[r2SCAN and r2SCAN+rVV10] HgTe in P3_221, no. 154: high-frequency dielectric constant = 14.6, lattice contribution to the static dielectric constant = 18.2, optical index n = 3.82, birefringence = 0.548, sub-bandgap reflectance = 0.343, αe = 12.1 Å³ per formula unit [experimental value: HgTe (F-43m): refractive index 3.7; HgTe (phase not stated): electronic permittivity 15.2 (77 K, reflectance)]
[PBEsol+D3(BJ)] hexagonal LiO in P6_3/mmc, no. 194: calculated lowest direct band-gap energy E_dir = 2.276 eV [experimental value: optical gap 3.0 eV (powder, 295 K, UV/Vis diffuse reflectance)]
[r2SCAN+rVV10] NbTe5 in Cmcm, no. 63: total magnetic moment per atom = 0.0 Bohr magnetons per atom
[RPA+ on HSE06's orbitals] β-Si3N4, sodium interstitial migration, q=+1 (remark: In this method r2SCAN's two structures are level within 0.03 eV, so they probably aren't its own minimum and saddle, and its own barrier may be higher; this method missed its lab check): activation energy for migration along [0 0 1] = 0.01 eV